DFT results

Q: What does PBEsol give for rock salt indium(II) telluride (uniaxial [111] strain of -2.4%)?
A: The average volume per atom is 28.7 Å³ per atom.
Measurements on unstrained InTe (Fm-3m) find a volume of 29.22 Å³/atom (diffraction).

Task: estimate the HSE06 + SOC result for electron transport in SrBe3O4 in P-62c.
Answer: thermoelectric power (TEP) at 900 K with doping of 1e+18 per cubic centimetre -546 μV/K, thermoelectric power (TEP) at 900 K with doping of 1e+19 per cubic centimetre -350 μV/K and thermoelectric power (TEP) at 900 K with doping of 1e+20 per cubic centimetre -166 μV/K

Q: What does r2SCAN+U+rVV10 give for ScCrBr6 in P-31c?
A: The average volume per atom is 28.5 Å³ per atom.

Q: What does r2SCAN give for a La3Sn7 contact on AlSb(110)?
A: The interfacial energy γ is 0.21 J/m^2.

Q: What does HSE06 give for the (010) face of wurtz-stannite Cu2FeSiS4 (outermost layer Cu2S2, subsurface SiS, from the bulk band edges)?
A: The conduction band minimum below the vacuum level is 3.39 eV.

Task: estimate the HSE06 result for a defect pair of a W atom occupying an In lattice site and Zn on the Ga site in InGaZnO4 (indium gallium zinc oxide) in P2/m (ordered mixed crystal) (remark: shallow levels aren't counted).
Answer: maximum stable charge 2 e and lowest stable q 0 e

Task: estimate the r2SCAN+U result for Ca2Mo3O8 in P63mc.
Answer: shear modulus 37.0 GPa, Young's modulus E 101 GPa, Poisson's ratio 0.36, density 4.60 g/cm³, modulus of hydrostatic compression 113 GPa and A^U 0.52

Q: What does r2SCAN+U give for Cs9Fe2O8 in C2/c?
A: The EFG V_zz (Fe) is 1.90 ×10²¹ V/m² and the iron electric field gradient (EFG) asymmetry parameter is 0.79.

Q: What does r2SCAN give for ScMgCd2 in Fm-3m?
A: The R at λ = 450 nm is 50 %, the R at λ = 550 nm is 39 %, the R at λ = 633 nm is 47 % and the R at λ = 650 nm is 48 %.

Task: estimate the r2SCAN result for Sc5AsBi4 in Immm.
Answer: average volume per atom 25.8 Å³ per atom

Q: What does r2SCAN give for CaAuGaAl in Cmc21 (remark: metallic, and in good metals electrons carry most of the heat)?
A: The K/G is 1.63, the speed of longitudinal sound waves is 4.47 km s⁻¹, the transverse speed of sound is 2.60 km s⁻¹, the mean acoustic wave velocity is 2.88 km s⁻¹, the T_D is 318 K and the theoretical minimum κ_L is 0.74 W/mK.

Q: What does r2SCAN give for SrCa2 in P4/nmm?
A: The magnetic moment per atom is 0.13 μB/atom.

Q: What does HSE06 give for Cr2MnAl in Immm?
A: The calculated band gap is 0.00 eV.

Task: estimate the PBEsol result for Zn3S2Se in P3m1.
Answer: lowest optical phonon frequency at Γ (imaginary shown as negative) 57.09 cm⁻¹, directionally averaged lattice thermal conductivity κ_L at 300 K 17.70 W/mK, basal-plane (⊥ c) lattice thermal conductivity at T = 300 K 18.67 W/mK, c-axis component of the lattice thermal conductivity tensor at 300 K 15.77 W/mK and average lattice thermal conductivity of the isotopically pure crystal at 300 K 18.62 W/mK

Task: estimate the r2SCAN result for LaCu in Pnma.
Answer: ħω_p,a 2.9 eV, ħω_p,b 2.0 eV and plasma energy along the c axis 2.4 eV

Q: What does r2SCAN give for the (001) face of PbSn3 in P-4m2?
A: The E_surf is 0.51 J/m^2.

Q: What does HSE06 give for Ir on C's site in C in Fd-3m?
A: The FWHM at 300 K of the luminescence from hole capture by a centre of charge 0 is 0.41 eV.

Q: What does r2SCAN give for CeHf3N4 in R-3m?
A: The free-carrier plasma frequency is 4.88 eV, the root-mean-square Fermi velocity is 5.48 ×10⁵ m/s, the bulk resistivity × electron mean free path is 12.3 ×10⁻¹⁶ Ω m², the ω_p,min is 4.66 eV, the plasma frequency along the direction where it is highest is 5.29 eV and the ρ_0λ along the best axis is 11.1 ×10⁻¹⁶ Ω m².

Task: estimate the r2SCAN+rVV10 result for Rb3Al2As3 in P21/m.
Answer: b-axis hole effective mass 0.83 mₑ, effective mass of holes in the c direction 1.1 mₑ and hole effective mass along a* 30 mₑ

Q: What does r2SCAN give for Pt3Ge in C2/m?
A: The stiffness coefficient c46 is 8.8 GPa.

Task: estimate the r2SCAN result for La2CuZn3Ga4 in P-4m2.
Answer: number of electrons in occupied 3d states per Zn atom 9.9, Zn 3d-band center vs. E_F (occupied states) -7.52 eV, number of electrons in occupied 4s states per Ga atom 1.3, Ga 4s-band center vs. E_F (occupied states) -6.36 eV, number of electrons in occupied 4p states per Ga atom 2.6 and Ga 4p-band center vs. E_F (occupied states) -2.57 eV

Q: What does OFR2 give for SnTiSe4 in P-42c (P = 3 GPa)?
A: The electronic density of states near the Fermi level (within about 0.4 eV) is 0.214 states/eV per atom.

Q: What does HSE06 give for Hg3NpSe2Cl6 in C2/m?
A: The calculated E_g (direct) is 2.99 eV.

Task: estimate the r2SCAN+rVV10 result for La3SiBr3 in I4132.
Answer: DOS at the Fermi level 0.39 per eV per atom

Task: estimate the r2SCAN result for a neutral O vacancy in CaWO4 (calcium tungsten oxide) in I41/a (oxygen chemical potential at its upper limit).
Answer: formation energy 5.76 eV

Q: What does r2SCAN+rVV10 give for PbF3 in Fm-3m?
A: The average volume per atom is 11.6 Å³ per atom.

Q: What does r2SCAN+rVV10 give for BaSb2F12 (barium hexafluoroantimonate) in P-1?
A: The E_exfol is 17.6 meV/Å^2, the E_exfoliation is 28 meV/atom and the single-layer ionisation potential is 11.24 eV.

Task: estimate the r2SCAN result for TaCrSi in P-62m.
Answer: free-carrier plasma frequency 1.96 eV, root-mean-square Fermi velocity 2.14 ×10⁵ m/s, bulk resistivity × electron mean free path 29.1 ×10⁻¹⁶ Ω m², ω_p,min 1.60 eV, plasma frequency along the direction where it is highest 2.54 eV and ρ_0λ along the best axis 17.4 ×10⁻¹⁶ Ω m²

Q: What does PBE0 give for RbTlEr4Ta2W4O24 in C2 (remark: without LO-TO splitting)?
A: The highest-frequency Γ mode without LO–TO splitting is 989 cm⁻¹.

Q: What does HSE06, with r2SCAN's spin-orbit correction give for CdZn2TeSe2 in Cc?
A: The calculated cell absorber E_g is 1.86 eV.

Q: What does r2SCAN give for Ra3In4O9 in R-3m?
A: The m_h* (ab plane) is 1.9 mₑ and the effective mass of holes in the c direction is 13 mₑ.

Task: estimate the r2SCAN+rVV10 result for InSnSe2 in R-3m.
Answer: In 5s partial density of states at the Fermi level per eV per In atom 0.57, In 5p partial density of states at the Fermi level per eV per In atom 0.091, Sn 5s partial density of states at the Fermi level per eV per Sn atom 0.083, Sn 5p partial density of states at the Fermi level per eV per Sn atom 0.35 and Se 4p partial density of states at the Fermi level per eV per Se atom 0.31